{"formula": "InHg₂AgS₄", "sg": "I4̄2m, #121", "case": "electrons", "xc": "r²SCAN+SOC", "remark": "The undoped crystal's own electrons and holes change the coefficient by 10 μV/K or more up to 10¹⁸ per cm³ at 600 K and up to 10¹⁹ at 900 K, and the second set's often at heavier doping and lower temperature too. Those values hang on the gap, and on giving electrons and holes the same relaxation time. r2SCAN usually makes a gap too narrow. HSE06 gives these bands a gap of 0.90 eV", "highest power factor over relaxation time (with a coefficient of at least 100 microvolt per K, 900 K) [×10¹⁰ W/(m K² s)]": 4.9}
{"formula": "Pnnm OsP2(101) on F-43m TiPtGe(100)", "xc": "r²SCAN+rVV10", "work of separation [J/m²]": 2.89, "shortest distance across [Å]": 2.47, "interface dipole [eV]": 0.61}
{"formula": "Rh₇Mn₉Li₇O₃₂", "sg": "P1, #1", "xc": "r²SCAN+U", "formation energy [eV/atom]": -1.75}
{"formula": "film of TaB₂ (101̄2) on SrTe (100)", "xc": "r²SCAN+rVV10", "remark": "this method failed a lab check: work of separation", "work of separation [J/m²]": 1.34}
{"formula": "UAuRbTe₃", "sg": "Cmcm, #63", "xc": "r²SCAN+rVV10", "largest spin moment within a sphere [μB]": 2.18, "best other order less best altermagnet [meV per magnetic atom]": -14}
{"formula": "tetragonal pentavanadium trisilicide", "xc": "B3LYP", "magnetic moment [μB/atom]": 0.00}
{"formula": "Bi₂Sc₃Se", "sg": "Immm, #71", "xc": "HSEsol", "density of states within about 0.2 eV of the Fermi level [states/eV per atom]": 0.318, "shear modulus (Hill average) [GPa]": 44.71, "Young's modulus (Hill average) [GPa]": 112.1, "Poisson's ratio (Hill average)": 0.254, "longitudinal speed of sound in a polycrystal [km/s]": 4.305, "transverse speed of sound in a polycrystal [km/s]": 2.474}
{"formula": "GaN/In0.125Al0.375Ga0.5N on GaN(0001)", "xc": "HSE06+SOC", "electron barrier from the first layer into the second [eV]": 0.037, "theoretical first layer's gap [eV]": 3.223}
{"formula": "TlLi₂AsBr₆", "sg": "R3̄, #148", "xc": "r²SCAN+rVV10", "quadrupole coupling size (Br) [MHz]": 205, "highest NQR line (Br) [MHz]": 103}
{"formula": "IrNiZrHf", "sg": "F4̄3m, #216", "xc": "DFT-r2SCAN", "states at the Fermi level per eV per atom of its element (Hf 5d)": 0.70, "states at the Fermi level per eV per atom of its element (Zr 4d)": 0.85, "states at the Fermi level per eV per atom of its element (Ni 3d)": 0.67, "states at the Fermi level per eV per atom of its element (Ir 5d)": 0.49}
{"formula": "Ga₄Pd₆Sr (101̄1)", "sg": "P6̄m2, #187", "xc": "DFT-r2SCAN", "surface energy [J/m2]": 1.24}
{"formula": "FeSO4", "sg": "Pnma", "case": "(110) surface, ending in O over O", "xc": "r²SCAN+U", "outer atoms move out from slab middle (O) [Å]": 0.05}
{"formula": "Cu₂Sr₂SbP", "sg": "P6̄m2, #187", "xc": "DFT-r2SCAN", "nearest neighbours (Cu–P) [Å]": 2.50, "nearest neighbours (Cu–Sb) [Å]": 2.50, "nearest neighbours (Sr–Cu) [Å]": 3.24}
{"formula": "IrRhFe₂", "sg": "P4/mmm, #123", "xc": "r²SCAN+SOC", "magnetic anisotropy constant [MJ/m³]": 5.77, "magnetic anisotropy energy [meV per magnetic atom]": 0.96}
{"formula": "SrRh6SiSb3", "sg": "P-6m2", "xc": "DFT-r2SCAN", "electrons per atom (filled shells, Rh 4d)": 8.5, "band centre from the Fermi level (filled shells, Rh 4d) [eV]": -2.75, "electrons per atom (filled shells, Si 3p)": 2.6, "band centre from the Fermi level (filled shells, Si 3p) [eV]": -4.56, "electrons per atom (filled shells, Sb 5s)": 1.5, "band centre from the Fermi level (filled shells, Sb 5s) [eV]": -10.47}
{"formula": "Mg₂TeO₅", "sg": "Cmcm, #63", "xc": "the RPA on formation and cohesion (on r²SCAN's orbitals)", "cohesive energy by the RPA [eV per atom]": 4.31}
{"formula": "aluminium", "sg": "Fm3̄m, #225", "xc": "DFT-r2SCAN", "elastic constant C44 [GPa]": 45.60, "Poisson's ratio (Hill average)": 0.306, "longitudinal speed of sound in a polycrystal [km/s]": 7.256, "transverse speed of sound in a polycrystal [km/s]": 3.838, "elastic Debye temperature [K]": 508.2, "expt.": "C44 28.5 GPa (fcc), Poisson's ratio 0.355 (298 K), longitudinal speed of sound 6300 m/s (typical value), transverse speed of sound 3.13 km/s (fcc, resonant ultrasound spectroscopy), Debye temperature 385 K (calorimetric, fit at T near theta/2)"}
{"formula": "plutonium(III) iodide", "sg": "Cmcm, #63", "xc": "DFT-HSE06", "theoretical least direct gap [eV]": 1.99}
{"formula": "NiRbFr₂F₆", "sg": "I4/mmm, #139", "xc": "r²SCAN+U", "theoretical band gap [eV]": 1.18}
{"formula": "Al₃Ru₆TaTi₂ (101̄0)", "sg": "P3̄m1, #164", "case": "film 3.7 angstroms in thickness", "xc": "DFT-PBEsol", "work function [eV]": 4.35}
{"formula": "scandium sulphate", "sg": "R3̄c, #167", "case": "neutral vacant S site, under sulfur-rich conditions", "xc": "DFT-r2SCAN", "change of net moment [μB]": 0.0}
{"formula": "rock-salt lithium bromide", "sg": "Fm3̄m, #225", "xc": "DFT (LDA)", "bulk modulus [GPa]": 33, "expt.": "bulk modulus 23.8 GPa (NaCl structure, 298 K, adiabatic)"}
{"formula": "amorphous B2Sr2O5 on InAs", "xc": "dielectric-dependent PBE0", "remark": "a learned potential made the glass; this method failed its lab check", "theoretical insulator gap [eV]": 6.731}
{"formula": "GaLaOSe₂", "sg": "Pca2₁, #29", "case": "holes", "xc": "r²SCAN+SOC", "highest power factor over relaxation time (300 K) [×10¹⁰ W/(m K² s)]": 3.2, "highest power factor over relaxation time (600 K) [×10¹⁰ W/(m K² s)]": 11, "highest power factor over relaxation time (900 K) [×10¹⁰ W/(m K² s)]": 20}
{"formula": "VNb₃Ta₄", "sg": "P4/mmm, #123", "xc": "DFT-r2SCAN", "bulk modulus [GPa]": 180}
{"formula": "TlFeSbF6", "sg": "P1", "xc": "DFT-HSE06", "theoretical band gap [eV]": 3.73}
{"formula": "Fe2CoAl2Ga2", "sg": "Fmmm", "xc": "DFT-HSE06", "theoretical band gap [eV]": 0.00}
{"formula": "maldonite (BiAu₂)", "xc": "PBEsol+SOC", "resistivity at 300 K [μΩ cm]": 45.0}
{"formula": "Ga₂In₂Ag₅", "sg": "C2/m, #12", "xc": "DFT-r2SCAN", "permittivity at 633 nm (ε1)": -17, "permittivity at 633 nm (ε2)": 23}
{"formula": "IrAgF₅", "sg": "C2/c, #15", "xc": "DFT-HSE06", "theoretical band gap [eV]": 2.17}
{"formula": "ZnHg₂O₃", "sg": "Pc, #7", "xc": "r²SCAN+rVV10", "theoretical band gap [eV]": 1.29}
{"formula": "TbLiSe₂", "sg": "R3̄m, #166", "case": "substitutional As on the Se site", "xc": "DFT-HSE06", "remark": "further charges may be stable; 4f levels left out", "transition level above valence band (+3/0) [eV]": 0.36, "transition level below conduction band (+3/0) [eV]": 1.94, "transition level above valence band (0/-1) [eV]": 0.68, "transition level below conduction band (0/-1) [eV]": 1.62}